DFT results

| Crystal | Space group | System | Theory | Remark | Result | experimental value |
|---|---|---|---|---|---|---|
| CaMgB14 | Imma, no. 74 | substitutional C on the B site (C_B), Wyckoff site 8h, x = 0, y = 0.14, z = 0.38, growth conditions giving the lowest defect formation energy | r2SCAN with HSE06 band edges | - | defect formation energy at mid-gap 1.32 eV | - |
| W5Si3(101) on top of CuBS2(101) | - | - | r2SCAN+rVV10 | this method failed a lab check: work of separation | work of interfacial separation 2.26 J m⁻² | - |
| Ba2Sr5 | C2/c, no. 15 | - | DFT (r2SCAN) | - | cell volume per atom 59.2 Å³/atom | - |
| PdPt2Ag | R-3m, no. 166 | - | DFT (r2SCAN) | - | bulk modulus 202 GPa | - |
| Sr3BiN(110)/ZrSe3(001) heterostructure | - | - | r2SCAN+rVV10 with HSE06 band edges | - | conduction band step from ZrSe3 to Sr3BiN 0.376 eV | - |
| Ta3SnC2 | P63/mmc | - | DFT (r2SCAN) | - | partial DOS of Ta 5d states at EF per eV and Ta atom 0.54; partial DOS of Sn 5s states at EF per eV and Sn atom 0.081; partial DOS of Sn 5p states at EF per eV and Sn atom 0.19; partial DOS of C 2p states at EF per eV and C atom 0.094 | - |
| Cr2CoC | Pnma, no. 62 | - | DFT (r2SCAN) | - | slope of ln(magnetic moment) vs. ln(volume) 2.16; K 171 GPa | - |
| zinc-blende boron phosphide | F-43m, no. 216 | -3.6% biaxial strain in (111), no Poisson relaxation | evGW0@PBEsol | - | calculated lowest direct band-gap energy E_dir 3.920 eV | BP (F-43m): smallest direct gap 4.25 eV (film, photo- and electroreflectance) |